{"formula": "Cu3SbS4", "sg": "P-43m", "experiment": "Cu3SbS4 (I-42m): formation enthalpy = -248 kJ/mol (powder, 298 K, EMF)", "xc": "TM", "formation energy [eV/atom]": -0.2}
{"formula": "InCuGe", "sg": "F-43m", "xc": "r2SCAN meta-GGA", "formation energy [eV/atom]": 0.2}
{"formula": "BiZnLiF6", "sg": "P3", "xc": "SCAN+rVV10", "formation energy [eV/atom]": -2.7}
{"formula": "C12H11CdN9O3", "sg": "C2", "xc": "r²SCAN+rVV10", "formation energy [eV/atom]": -0.1}
{"formula": "Np2K2O7", "sg": "Imma", "experiment": "Np2K2O7 (phase not stated): formation enthalpy = -2932 kJ/mol (298.15 K)", "xc": "r²SCAN+U", "formation energy [eV/atom]": -2.8}
{"formula": "IrPbRbH6", "sg": "F-43m", "xc": "vdW-DF-cx", "formation energy [eV/atom]": -0.2}
{"formula": "BiGaSr2P", "sg": "P2_1/m", "xc": "r²SCAN+rVV10", "formation energy [eV/atom]": -0.9}
{"formula": "Pd15La4NaH", "sg": "R3m", "case": "without spin polarization", "xc": "r2SCAN meta-GGA", "formation energy [eV/atom]": -0.7}